First-principles data

crystal, space group, functional, cell volume per atom [Å³/atom], observed
SiC (silicon carbide), "P-3m1, trigonal", r²SCAN, 10.5, "SiC (24-layer polytype, R3m): volume = 10.37 Å³/atom (diffraction)"